First-principles data

Formula, Space group, System, Theory, Remark, top zone-centre optical mode [cm-1], lab value
Nb3Mn2Pd, P4/mmm, -, SevenNet-0 (machine-learned potential), without LO-TO splitting, 264, -
cubic ordered Ta0.5Nb0.5W0.5Mo0.5, #216, -, PET-OMAD-S (machine-learned potential), without LO-TO splitting, 236, -
tetragonal ordered Mg0.5Zn0.5SnAs2, #82, ε_biax = +1% in the (100) plane, r²SCAN, without LO-TO splitting, 302, -
BaCu4As2, Cmmm, at 20 GPa, r²SCAN, without LO-TO splitting, 312, -
monoclinic ordered Ga0.5Al0.5BN2, #8, -, GGA-PBEsol, without LO-TO splitting, 956, -
orthorhombic Mo4Au, #69, -, EAM (force field), without LO-TO splitting, 275, -
Mg2Ta2VO8, C2/c, -, r²SCAN+U, without LO-TO splitting, 841, -
monoclinic Cu2ZnSnSeTe3, #8, -, GGA-PBEsol, without LO-TO splitting, 204, -
orthorhombic In2GaAs3, #36, -, GGA-PBEsol, without LO-TO splitting, 248, -
rhombohedral Al2CO, #166, ε_biax = +3% in the (11-20) plane, MACE-MPA-0 (machine-learned potential), without LO-TO splitting, 623, -
zinc-blende SrO, F-43m, -, GGA-PBEsol, without LO-TO splitting, 329, SrO (Fm-3m): highest zone-centre phonon = 224.2 cm⁻¹ (TO mode)
orthorhombic BaPd, #63, -, r²SCAN, without LO-TO splitting, 112, -
InGaAlAs3, Cm, -, PET-OMAD-S+D3(BJ) (machine-learned potential), without LO-TO splitting, 355, -
orthorhombic SrLa2TiN4, #63, -, r²SCAN, has imaginary modes; without LO-TO splitting, 775, -
hexagonal Zr2BTe, #194, -, GGA-PBEsol, without LO-TO splitting, 508, -
tetragonal TiPt6Pd, #123, ε_biax = -1% in the (001) plane, HSE, without LO-TO splitting, 211, -
cubic BaAsO3, #225, -, MACE-MPA-0 (machine-learned potential), without LO-TO splitting, 517, -
hexagonal YMgGa, #186, at a pressure of 4 GPa, GGA-PBEsol, without LO-TO splitting, 320, -
monoclinic RbSnInBr4Cl2, #5, -, GGA-PBEsol, without LO-TO splitting, 230, -
orthorhombic Cs2Na2NiPdSe4, #25, -, GGA-PBEsol, without LO-TO splitting, 269, -
tetragonal Ag3BiS4, #121, -, HSE, without LO-TO splitting, 306, -
monoclinic ZrSnS4, #12, -, r²SCAN+rVV10, without LO-TO splitting, 336, -
orthorhombic BaYCuSe3, #63, -, HSE, without LO-TO splitting, 204, -
Cu2ZnPbSe4, I-4, at 4 GPa, r²SCAN, without LO-TO splitting, 227, -
tetragonal TaZnGaMg, #119, with the lattice vectors of TaZnGaAl, MACE-MPA-0 (machine-learned potential), without LO-TO splitting, 385, -
Hf3FeCu, Fmmm, -, PET-OMat-S (machine-learned potential), without LO-TO splitting, 282, -
monoclinic MgGaScSe2Te2, #5, -, GGA-PBEsol, without LO-TO splitting, 281, -
scheelite-type ZrSiO4, -, -, LDA, without LO-TO splitting, 891, "highest zone-centre phonon = 887 cm⁻¹ (298 K, Raman)"
tetragonal Rb2AuH5, #107, ε_biax = +3.6% in the (001) plane, r²SCAN, without LO-TO splitting, 2069, -
K2AlF5·H2O, Cmcm, -, r²SCAN, without LO-TO splitting, 3620, -
orthorhombic CaB2O4, #66, -, r²SCAN+D3(BJ), without LO-TO splitting, 1254, -
rhombohedral Sc6InYN8, #160, -, PET-OMat-S+D3(BJ) (machine-learned potential), without LO-TO splitting, 638, -